Yb3AuIn3Ge2 (P-62m, hexagonal), (11-20) slab, terminated by 2 In over AuGe2
functional: r2SCAN
vacuum work function: 4.13 eV

Ag2HgGeTe3S (Cm), holes
functional: HSE06 + spin-orbit coupling
maximum power factor divided by relaxation time at 300 K: 7.6 ×10¹⁰ W/(m K² s)
maximum power factor divided by relaxation time at 600 K: 25 ×10¹⁰ W/(m K² s)
maximum power factor divided by relaxation time at 900 K: 44 ×10¹⁰ W/(m K² s)

benitoite-type BaSi4O9, Ba monovacancy (V_Ba)
functional: r2SCAN with HSE06 band edges
remark: further charges may be stable
PL FWHM (300 K, electron capture, initial charge -1): 0.88 eV

TaAu3 (P4/nmm, tetragonal)
functional: PBEsol
electronic density of states near the Fermi level (within about 0.2 eV): 0.687 states/eV per atom

Ca2FeTeO6 (P-1, triclinic)
functional: r2SCAN+U
stiffness coefficient c45: -4.6 GPa
stiffness coefficient c46: -5.7 GPa
stiffness coefficient c56: -1.9 GPa

K2IrF6 (P-3m1, trigonal)
functional: LDA
maximum site-projected spin moment: 0.645 μB

Dy5Ge3C (P6_3/mcm, hexagonal)
functional: r2SCAN
ρ: 8.62 g/cm³

Mg4IrCu (I422, tetragonal)
functional: r2SCAN
plasma energy ħω_p: 2.6 eV
rms Fermi velocity: 0.52 ×10⁶ m/s
total DOS at the Fermi level (both spins): 0.18 per eV per atom
electron–phonon coupling constant λ: 0.12
transport electron-phonon coupling constant: 0.12
energy below which phonons contribute 50% of the transport coupling constant λtr: 15 meV

LiZrIrGe (F-43m)
functional: PET-MAD-S 1.6 (machine-learned potential)
lowest zone-center optical phonon frequency (negative if imaginary): 147.0 1/cm

SrLa2Ta2N6 (I4/mmm), at 600 K
functional: r2SCAN
median phonon group velocity (heat-carrying modes, minimum-κ direction): 1.9 km/s
median heat-carrier lifetime in the least thermally conductive direction: 5.6 ps

BaZrO3 (R-3c)
functional: HSE06
ΔEf: -3.48 eV per atom
experiment: BaZrO3 (Pm-3m): formation enthalpy -1780 kJ/mol (298 K, Barin's thermochemical tables)

β-Co2As2O7
functional: PBEsol
remark: doubtful: it relaxed to a cell whose proportions differ from the given one's by over 8%
lowest zone-center optical phonon frequency (negative if imaginary): -78.71 1/cm

CsLiThSe3 (Cmcm, orthorhombic)
functional: r2SCAN+rVV10
electron effective mass along [100]: 0.56 m0
electron effective mass along [001]: 1.0 m0
electron effective mass along the b axis: 1.9 m0

GeSiS4 (I-4, tetragonal)
functional: r2SCAN
band center of the strongest IR absorption: 527 1/cm
intensity of the strongest IR band: 933 km/mol
summed IR intensity ΣI_IR: 2457 km/mol
maximum polar-mode LO frequency ωLO: 562 1/cm

BaAl4O7 (C2/c)
functional: r2SCAN
cell volume per atom: 13.8 Å³/atom

PaCu2Sn (P6_3/mmc, hexagonal)
functional: r2SCAN
n(Pa 6d) per atom summed over filled states: 3.4
occupied Pa 6d band center relative to the Fermi level: -3.03 eV
n(Pa 5f) per atom summed over filled states: 1.7
occupied Pa 5f band center relative to the Fermi level: -1.02 eV
n(Cu 3d) per atom summed over filled states: 9.6
occupied Cu 3d band center relative to the Fermi level: -3.74 eV

Ca2ScPuO6 (P2_1/c, monoclinic)
functional: r2SCAN+U
n(O 2p) per atom summed over filled states: 4.9
band center ε_2p − E_VBM of occupied O states: -2.22 eV

Cd(H2PO2)2 (C2/c, monoclinic)
functional: r2SCAN+rVV10
E above hull: 50 meV per atom
cohesive energy of the solid: 3.85 eV per atom
ρ: 3.13 g/cm³

Cs2RbTiBr6 (Pmmn)
functional: r2SCAN+U+rVV10
cell volume per atom: 38.6 Å³/atom

Tl2LaYSe4 (P2/m, monoclinic)
functional: r2SCAN+rVV10
mean net atomic charge of Tl from Bader analysis: 0.57 e
mean net atomic charge of La from Bader analysis: 1.82 e
mean net atomic charge of Y from Bader analysis: 1.96 e
mean net atomic charge of Se from Bader analysis: -1.23 e

LiGeSe2 (P-1, triclinic), H at an interstitial site (H_i)
functional: r2SCAN with HSE06 band edges
remark: further charges may be stable
(+/-) CTL above the VBM: 1.48 eV
(+/-) CTL below the CBM: 0.59 eV

MgSc2S4 (Fd-3m), at 600 K
functional: r2SCAN
median free path ℓ of the phonons that carry heat: 56 nm
median group speed of heat-conducting phonon modes: 3.2 km/s
median τ of heat-carrying phonons: 12 ps

InGaNBi (Pmn2_1, orthorhombic)
functional: HSE06
electronic density of states near the Fermi level (within about 0.2 eV): 0.163 states/eV per atom

Ti3NbGa2N2 (P3m1, trigonal)
functional: r2SCAN
incompressibility: 179 GPa